DFT results

* MgTiO2 (C2/m): r2SCAN+U mean atomic volume 10 Å^3/atom
* KGa5N5H (P3m1): HSE06 hybrid DFT mean atomic volume 12 Å^3/atom
* Fr3PuF7 (Cm): r2SCAN+U mean atomic volume 25 Å^3/atom
* Rb2KTaSe4 (I-42m): r2SCAN+rVV10 mean atomic volume 34 Å^3/atom
* Ag4BiZn7In4Te16 (I-4): HSEsol mean atomic volume 31 Å^3/atom
* Cs6OPo2 (P-3m1): r2SCAN meta-GGA mean atomic volume 45 Å^3/atom
* Ba3V2O8 (R-3m), +1% uniaxial strain along [1-100]: PET-MAD-S 1.6 (machine-learned potential) mean atomic volume 16 Å^3/atom; vs measured: unstrained Ba3V2O8 (R-3m): volume 15.88 Å³/atom (diffraction)
* Zr4S5Se2Te (P3m1), pressure: 2 GPa: rev-vdW-DF2 mean atomic volume 23 Å^3/atom